DFT results

barium thulium selenide (BaTm2Se4) (Pnma, no. 62) | r2SCAN+rVV10 | formation energy: -2.3 eV per atom
lithium scandium telluride (LiScTe2) (R-3m, no. 166) | r2SCAN+rVV10 | magnetization M: 0.0 μB per atom
cesium selenide (Cs2Se3) (Cmc21, no. 36), holes in the valence band | HSE06+SOC | maximum S²σ/τ at 300 K: 7.2 ×10¹⁰ W/(m K² s) | maximum S²σ/τ at 600 K: 8.3 ×10¹⁰ W/(m K² s) | maximum S²σ/τ at 900 K: 7.4 ×10¹⁰ W/(m K² s)
Ba5In4Te4S7 (Imm2), on the r2SCAN+rVV10 structure | B3LYP | calculated lowest direct bandgap: 2.40 eV [observed: band gap 2.13 eV (optical absorption edge)]
bixbyite indium oxide (Ia-3, no. 206), S incorporated on the O sublattice (S(O)) | HSE06 hybrid DFT | metastable ε(+2/+1) − Ev: 2.07 eV | metastable Ec − ε(+2/+1): 0.53 eV | metastable ε(+1/0) − Ev: 1.00 eV | metastable Ec − ε(+1/0): 1.60 eV
Mn-Pd-Ga compound Mn2Pd5Ga (Pbam, no. 55) | r2SCAN meta-GGA | formation energy: -0.6 eV per atom
TlSr2NdCu2O7 (Pmm2) | HSE06 hybrid DFT (remark: 4f moments left out) | largest unsigned sphere-projected magnetic moment among copper sites: 0.68 μ_B
cadmium zinc telluride (CdZn2Te3) (Cc, no. 9) | r2SCAN+rVV10 and r2SCAN | average LO phonon energy: 23 meV
CsHIF (Cm, no. 8) | r2SCAN+rVV10 | calculated bandgap energy: 4.8 eV
La-Ni-Ag compound La2Ni2Ag (P4/mbm, no. 127) | r2SCAN meta-GGA | shortest Ni–Ni distance: 2.46 Å | closest La–Ni contact distance: 2.90 Å | closest Ni–Ag contact distance: 3.03 Å
amorphous Si57Ba27B16 oxynitride with 55% N | r2SCAN+rVV10 (remark: a learned potential made the glass) | harmonic heat capacity at 500 K: 0.620 J g⁻¹ K⁻¹ | harmonic heat capacity at 600 K: 0.657 J g⁻¹ K⁻¹
wurtzite gallium arsenide, temperature: 300 | Boltzmann equation in r2SCAN+rVV10 | average lattice thermal conductivity at 300 K (r2SCAN+rVV10): 38.9 W/(m K) | lowest principal lattice thermal conductivity at 300 K from the phonon Boltzmann equation with r2SCAN force constants: 37.81 W/(m K) | r2SCAN Boltzmann-transport lattice thermal conductivity anisotropy (highest/lowest direction) at 300 K: 1.04 | mean phonon Γ/ω at 300 K (r2SCAN BTE): 0.52 % | wave-like tunneling fraction of the lattice thermal conductivity at 300 K from the Boltzmann transport equation with r2SCAN: 0.12 % [observed: GaAs (F-43m): thermal conductivity 46 W/(m K) (typical value)]
barium yttrium oxide (Ba2Y2O5) (C2/m, no. 12), Mg incorporated on the Y sublattice (Mg(Y)) | r2SCAN, against HSE06's band edges | donor CTL below the CB minimum: 3.52 eV | acceptor CTL w.r.t. VBM: 1.00 eV | deepest defect level measured from the nearest band edge: 1.00 eV
ZnTaNbO6 (P21212), at 300 K | r2SCAN meta-GGA | phonon frequency at which cumulative κ_lat reaches 50% of the total: 59 cm⁻¹ | phonon frequency at which cumulative κ_lat reaches 90% of the total: 195 cm⁻¹
SrCu2GeSe4 (Ama2) | r2SCAN meta-GGA | static dielectric constant ε0: 12
cobalt selenide (Co5Se8) (F-43m, no. 216), (001) slab, 4.8 Å thick | r2SCAN+rVV10 | workfunction: 5.1 eV
La-Ru-Pd compound La4RuPd3 (Pmm2, no. 25) | r2SCAN meta-GGA | interband imaginary permittivity ε″ at 0.5 eV: 36 | interband imaginary permittivity ε″ at 0.75 eV: 36 | interband imaginary permittivity ε″ at 1 eV: 28 | interband imaginary permittivity ε″ at 1.25 eV: 25 | interband imaginary permittivity ε″ at 1.5 eV: 23 | interband imaginary permittivity ε″ at 2 eV: 20
Ni2GeSi (P4/nmm, no. 129) | DFT (PBEsol) | atomic volume: 12 A^3/atom
Ca23CeW7PoO48 (P-1, no. 2) | r2SCAN meta-GGA | formation energy: -3.0 eV per atom
Ti-Ag-Al compound Ti4AgAl5 (P4/mmm, no. 123) | HSE06 hybrid DFT | density of states within about 0.2 eV of the Fermi energy: 0.398 states/eV per atom
Zn4P2Te (Fd-3m, no. 227) | HSE06 hybrid DFT | calculated lowest direct bandgap: 1.22 eV
Ba-Ni-Ga compound BaNi2Ga2 (Fddd, no. 70) | r2SCAN meta-GGA | spectral reflectance R(λ) at 450 nm: 42 % | spectral reflectance R(λ) at 550 nm: 45 % | spectral reflectance R(λ) at 633 nm: 53 % | spectral reflectance R(λ) at 650 nm: 56 %
Ti-Bi compound TiBi (P63/mmc, no. 194) | r2SCAN meta-GGA | plasma energy: 1.50 eV | RMS Fermi velocity: 1.72 ×10⁵ m/s | product of resistivity and mean free path: 41.5 ×10⁻¹⁶ Ω m² | minimum plasma energy ħω_p: 1.29 eV | maximum plasma frequency: 1.85 eV | ρλ product along the best axis: 28.2 ×10⁻¹⁶ Ω m²
CoSnF6 (R-3) | r2SCAN+U | average Bader volume of Co: 9.1 Å3 | average Bader volume of Sn: 9.2 Å3 | average Bader volume of F: 14.8 Å3
Ag-Al compound Ag3Al5 (P2/m, no. 10) | HSE06 hybrid DFT | calculated bandgap energy: 0.0 eV
cesium indium fluoride (CsIn3F10) (Pmma, no. 51) | r2SCAN meta-GGA | pressure derivative of the highest mode frequency: 6.2 cm-1/GPa | mode Grüneisen parameter of the highest-frequency phonon: 0.47 | lowest mode gamma of vibrations at 50 cm-1 or higher: -1.7 | K: 44 GPa
Li3PbBi3ZnCl16 (P2, no. 3) | an optimally tuned hybrid with spin-orbit coupling | calculated bandgap energy: 4.3 eV
Sn3Si4C3 (R3m), +3% biaxial strain in the (0001) plane, other dimensions held | r2SCAN meta-GGA | average nearest-neighbor distance: 2.090 Å | d_min(Sn–first shell): 2.293 Å | longest Sn bond length in the first coordination shell: 2.851 Å
cobalt rhodium arsenide (CoRhAs6) (C2/m, no. 12) | r2SCAN meta-GGA | n(As 4p) per atom summed over filled states: 3.3 | EF-referenced center of mass of the occupied As 4p partial DOS: -4.15 eV
Sc2ZrPdCu2Al3 (Amm2, no. 38) | r2SCAN meta-GGA | n(Cu 3d) per atom summed over filled states: 9.6 | EF-referenced center of mass of the occupied Cu 3d partial DOS: -3.42 eV | n(Al 3p) per atom summed over filled states: 2.5 | EF-referenced center of mass of the occupied Al 3p partial DOS: -2.75 eV
NiS6Br2 (P-1) | r2SCAN+rVV10 shifted to the HSE06 gap | n∞: 2.45 | electronic contribution to the dielectric constant: 6.02 | n at 589 nm: 2.64 | birefringence in the long-wavelength limit: 0.573 | birefringence at 589 nm: 0.692 | direct absorption onset at α = 1 μm⁻¹: 2.38 eV
manganese scandium indium telluride (MnScInTe3) (Cmcm, no. 63) | r2SCAN+rVV10 | B0: 29 GPa